Computed values

## barium zinc fluoride (BaZnF4) in I4/mcm
r2SCAN + SOC results
hole-band spin splitting: 0.00 meV
k-linear spin-splitting coefficient of the valence band: 0.00 eV Å
conduction-electron spin splitting: 0.00 meV
SOC-induced spin-splitting parameter α (conduction band): 0.00 eV Å

## ZnInNS in Pca21
DFT-HSE06 results
calculated band-gap energy: 1.73 eV

## Pd5Pt2 in C2/m
DFT-r2SCAN results
stiffness matrix element C11: 284 GPa
stiffness matrix element C12: 180 GPa
stiffness matrix element C13: 151 GPa
stiffness matrix element C22: 242 GPa
stiffness matrix element C23: 175 GPa
stiffness matrix element C33: 284 GPa

## SnGeOF2 in C2/m
r2SCAN+rVV10 results
energy above the hull (EAH): 85 meV per atom
E_coh: 4.38 eV atom⁻¹
density ρ: 4.78 g cm⁻³
ΔEf with SOC: -1.947 eV atom⁻¹

## lanthanum pyrosilicate (La2Si2O7) in C2/m
DFT-HSE06 results
calculated smallest valence-to-conduction band gap at the same k-point: 6.402 eV

## UNi2P2 in I4/mmm, (100) face, 7.4 Å thin film
PBEsol+SOC results
work function: 3.95 eV

## MgV2Ru3 in P4/mmm
r2SCAN+rVV10 results
net magnetization: 0.00 μB per atom

## Ta3Nb3Mo2WMn3 in Imm2
r2SCAN+rVV10 results
density of states within about 0.4 eV of the Fermi energy: 0.634 states/eV per atom
excess enthalpy over a mechanical mixture of F-43m TaNbMoMn and F-43m TaNbWMn: -0.449 meV per atom

## Mg3Cr2Si3O12 in Ia-3d
r2SCAN+U results
mean atomic volume: 9.8 Å3/atom
experiment: volume = 9.86 Å³/atom (diffraction)

## Ga2Al5N7 in R3m
DD-RSH-CAM+SOC results
calculated smallest valence-to-conduction band gap at the same k-point: 4.898 eV

## ordered Ge0.125Si0.875 in P-43m, point defect V_Ge, under the most favorable growth conditions for the defect
r2SCAN with HSE06 band edges results
formation energy (charge +2, Fermi level at VBM): 4.32 eV
formation energy (charge +1, Fermi level at VBM): 4.13 eV
formation energy (charge 0, Fermi level at VBM): 4.23 eV
formation energy (charge -1, Fermi level at VBM): 4.98 eV
formation energy (charge -2, Fermi level at VBM): 6.03 eV
formation energy (charge -3, Fermi level at VBM): 7.86 eV

## LaCe3Th2P6 in C2/m
r2SCAN+rVV10 results
Ce-site μ_spin magnitude (incl. SOC): 0.88 μ_B

## MgCdGa4O8 in F-43m, on the lattice of MgCdIn4O8
DFT-r2SCAN results
nearest-neighbor distance averaged over all atoms: 2.136 angstrom
average nearest-neighbor distance at the 6-coordinate Ga site: 2.124 angstrom

## Tl2Cu2MnBr6 in C2/m
DFT-HSE06 results
calculated smallest valence-to-conduction band separation at the same k-point: 3.23 eV
calculated Eg (with SOC): 3.13 eV

## MgCu2GeTe4 in I-42m, at 4 GPa
DFT-HSE06 results
calculated smallest valence-to-conduction band gap at the same k-point: 1.170 eV

## CsLiZnO2 in I-4m2
DFT (LDA) results
frequency of the lowest Γ-point optical mode (negative values denote imaginary frequencies): 59.87 cm-1

## Hf3Mn2Pd in P4/mmm
DFT-HSE06 results
remark: doubtful: it includes the strain energy of another functional's geometry
formation energy: 0.03 eV atom⁻¹

## C32H30N6O6V2 in P-1
r2SCAN+rVV10 results
electron effective mass along a direction 7° from [11−1]: 2.4 mₑ
effective mass of electrons at an angle of 16° to the normal of the (100) plane: 13 mₑ
electron effective mass along a direction 15° from [011]: 22 mₑ

## CaSi7N10 in Pc, electron transport
r2SCAN + SOC results
peak relaxation-time-normalized power factor at 300 K: 3.0 ×10¹⁰ W/(m K² s)
peak relaxation-time-normalized power factor at 600 K: 7.7 ×10¹⁰ W/(m K² s)
peak relaxation-time-normalized power factor at 900 K: 12 ×10¹⁰ W/(m K² s)

## Y2MgRh4Sn3 in P-4m2
DFT-r2SCAN results
DOS at EF with SOC: 0.56 per eV per atom

## Ti2NbPt in Fm-3m
SevenNet-0 (machine-learned potential) results
formation energy: -0.49 eV atom⁻¹

## Rb3AsS4 in I-43m
r2SCAN+rVV10 shifted to the HSE06 gap results
refractive index n (λ → ∞): 1.94
high-frequency dielectric constant: 3.76
RI at 589 nm: 2.01
reciprocal dispersive power: 19
absorption threshold for vertical transitions at α = 1 μm⁻¹: 3.85 eV
calculated optical absorption onset relative to Eg: 0.51 eV

## KBaRu2O8 in C2/m
DFT-r2SCAN results
formation energy: -1.46 eV atom⁻¹

## CaAgGa in Imm2
DFT-r2SCAN results
rigidity modulus: 28.5 GPa
Young modulus: 73.7 GPa
negative ratio of transverse to axial strain: 0.29
density ρ: 5.52 g cm⁻³
modulus of hydrostatic compression: 58.4 GPa
universal anisotropy index (5G_V/GR + KV/KR − 6): 0.42

## La6PtIn2 in P-62m
DFT-r2SCAN results
mean atomic volume: 32.4 Å3/atom

## Ca2AlSn in P21/m
DFT-r2SCAN results
formation energy: -0.55 eV atom⁻¹

## Ca2GdSbO6 in Pc
DFT-r2SCAN results
T_Curie: 0.20 K
mean-field ordering temperature: 0.27 K
paramagnetic Curie temperature θp: 0.27 K
magnon bandwidth: 0.039 meV
spin wave stiffness D: 0.093 meV Å²
magnetic exchange stiffness (Aex): 0.00 pJ/m

## zirconium(IV) telluride (ZrTe2) in Pa-3
r2SCAN+D3(BJ) results
formation energy: -0.77 eV atom⁻¹
experiment: ZrTe2 (P-3m1): formation enthalpy = -294.1 kJ/mol (powder, 298.15 K, fluorine combustion calorimetry)

## InGaP2(100) [zincblende (110)]/Bi2OS2(001), coincidence cell 2
r2SCAN+rVV10 results
separation work: 0.581 J m⁻²
shortest interatomic distance across the interface: 2.73 angstrom
interface dipole potential: 0.375 eV

## ZrTiGe in P-62m
DFT-r2SCAN results
width of the energy range where the principal components of Re ε differ in sign: 0.00 eV
⟨ε2^inter⟩ (800–2500 nm): 32

## Hf2CrN in R-3m
PET-OMat-S (machine-learned potential) results
remark: without LO-TO splitting
maximum zone-center phonon frequency (no LO-TO splitting): 454 cm-1

## CsBa(CO3)F in P-6m2
DFT-r2SCAN results
formation energy: -2.58 eV atom⁻¹